DFT results

With r2SCAN, we obtain for pentamolybdenum trisilicide [P6_3/mcm] a resistivity ρa at room temperature of 92 μΩ cm and a ρ (I ∥ c) at room temperature of 49 μΩ cm. In experiments on Mo5Si3 (tetragonal T1, I4/mcm), the resistivity is 45.9 μΩ cm.
Calculations on LiO6Si2Ti clinopyroxene [C2/c] with r2SCAN+U yield a magnetization M of 0.10 Bohr magnetons per atom.
With r2SCAN+rVV10, we obtain for BaP2Sn2 [P4_2mc] an electron effective mass m* of 0.42 m_0.
Calculations on C3Nb2Sn3Ti4 [C2/c] with r2SCAN yield a PDOS(EF) of titanium 3d orbitals per eV per atom of Ti of 0.81, a PDOS(EF) of niobium 4d orbitals per eV per atom of Nb of 0.77, a PDOS(EF) of tin 5s orbitals per eV per atom of Sn of 0.029, a PDOS(EF) of tin 5p orbitals per eV per atom of Sn of 0.20 and a PDOS(EF) of carbon 2p orbitals per eV per atom of C of 0.064.
With Ziman's formula (on r2SCAN's electron-phonon coupling, with PBEsol's spin-orbit correction), we obtain for YHfZr2N4 [R3m] a temperature coefficient of the phonon-limited resistivity at room temperature (r2SCAN, with any spin-orbit correction) of 0.431 % per K.
With r2SCAN, we obtain for Fe7InN2 [Fm-3m] an enthalpy of formation of 0.00 eV atom⁻¹.
Calculations on Zn2PdO4 [P4122] (at 300 K) with r2SCAN yield a phonon thermal conductivity of 19 W/m-K, a lattice contribution to thermal conductivity in the isotopically pure limit of 19 W/m-K, a lattice thermal conductivity of a polycrystal with 100 nm grains of 6.3 W/m-K, a thermal diffusivity of the lattice of 6.3 mm²/s, a CV/V of 2.92 MJ/(m³ K) and a heat-capacity-weighted anharmonic linewidth-to-frequency ratio in percent of 1.4.
With HSE06, we obtain for As6PdRu [C2/m] a calculated E_gap of 0.00 eV.
Calculations on diamond cubic silicon with r2SCAN+rVV10 yield a modulus of elasticity in shear (isotropic) of 68.2 GPa, a polycrystalline Young's modulus E of 166 GPa, a ν (polycrystalline) of 0.219, an elastic modulus C11 of 168 GPa, an elastic modulus C12 of 63.5 GPa and an elastic modulus C13 of 63.5 GPa. In the lab, it shows a shear modulus of 63.7 GPa (diamond cubic, 300 K, square root of c44(c11-c12)/2 from single-crystal constants), a Young's modulus of 160 GPa (298 K), a Poisson's ratio of 0.28 (cubic), a C11 of 165.6 GPa (298 K), a C12 of 63.94 GPa (300 K) and a C13 of 67.4 GPa (single crystal, sample axes, axes 1 and 2 not cube axes, laser ultrasonics group velocity).
Calculations on potassium cyanide [Pmmn] with HSE06 yield an ion-clamped dielectric constant of 2.00, a RI of 1.42, a double refraction of 0.102, a reflectivity below the band gap of 0.030 and an electronic polarizability volume of 4.06 Å³ per formula unit. As measured, KCN (Fm-3m) has a refractive index of 1.41 (single crystal, at 589 nm, 298 K).
With r2SCAN+U, we obtain for F7In3Np [Cm] an occupation n_5f per Np atom of 3.6, an occupied Np 5f band center relative to the valence band maximum of -1.76 eV, an occupation n_2p per F atom of 5.5 and an occupied F 2p band center relative to the valence band maximum of -4.64 eV.
With r2SCAN+rVV10, we obtain for AgCl3CsNa [P2_1/m] an electron effective mass along the b axis of 0.49 m_0, an electron mass 2° off the c-axis of 0.63 m_0 and an electron mass in a direction 2° away from the perpendicular to the b–c plane of 0.74 m_0.
Calculations on CoLa6NiSn2 [I4/mmm] with r2SCAN yield a density of states at the Fermi level with spin-orbit coupling of 0.49 per eV per atom.
Calculations on CsMo2O8Tm [P-3m1] with r2SCAN yield a Mo NQCC (absolute value) of 1.02 MHz and a highest nuclear quadrupole resonance frequency of molybdenum of 0.307 MHz.
With r2SCAN+rVV10, we obtain for C10H6N2S2 [C2/c] an electron effective mass me* along the c direction of 0.56 m_0, an electron effective mass along the b axis of 1.1 m_0 and a me* (⊥ bc) of 3.7 m_0.
With PBEsol, we obtain for AuBaCaGa [R3m] (on the lattice of BaCaIrGa) an electrical resistivity at 300 K of 91.8 μΩ cm.
With r2SCAN, we obtain for an oxygen self-interstitial (O_{i}) in BaCs2O4Si [C2/m] an O binding energy (one added atom) of -0.21 eV, an excess volume of the cell with one added O atom over the pristine cell of 12.6 Å³ and an O-induced change in net cell magnetic moment (one atom added) of 0.00 μB.
Calculations on strontium trisulfide [P-42_1m] with HSE06 yield an ion-clamped dielectric constant of 5.38, a RI of 2.32, a double refraction of 0.145, a reflectivity below the band gap of 0.158 and an electronic polarizability volume of 12.8 Å³ per formula unit.
Calculations on amorphous aluminum yttrium oxynitride (Y/(Al+Y) = 0.5, N/(N+O) = 0.29) with r2SCAN+rVV10 (remark: a learned potential made the glass; this method failed its lab check; its conductivities tend to be low) yield a kAF (T = 100 K) of 0.435 W/m-K, a kAF (T = 150 K) of 0.611 W/m-K, a kAF (T = 200 K) of 0.737 W/m-K, a kAF (T = 250 K) of 0.827 W/m-K, a kAF (T = 400 K) of 0.973 W/m-K and a kAF (T = 500 K) of 1.02 W/m-K.
With PBEsol, we obtain for BaSrZrS4 [P21/m] a lowest zone-centre optic mode frequency (negative when imaginary) of -68.66 cm⁻¹, a mean electronic dielectric constant ε∞ of 5.240 and an isotropically averaged refractive index n(λ → ∞) of 2.289.
With r2SCAN+U, we obtain for a (10-14)-oriented surface of ilmenite-type manganese metastannate (terminated by O over 2 O, from the bulk band edges) a CBM depth below vacuum of 4.73 eV.
With r2SCAN+rVV10, we obtain for K2PtCl6-type Cl6Rb2Ru an electron effective mass m* of 3.30 m_0.
Calculations on Na2LaScTe4 [P2/m] with r2SCAN+rVV10 shifted to the HSE06 gap yield a refractive index at 589 nm normal to the ab plane of 2.89, a refractive index nb at 589 nm of 3.35 and a refractive index along the a axis at 589 nm of 3.37.
With r2SCAN, we obtain for FePd2Pt9 [P4/mmm] a Bader partial charge averaged over Fe sites of 1.07 e, a Bader partial charge averaged over Pd sites of 0.17 e and a Bader partial charge averaged over Pt sites of -0.16 e.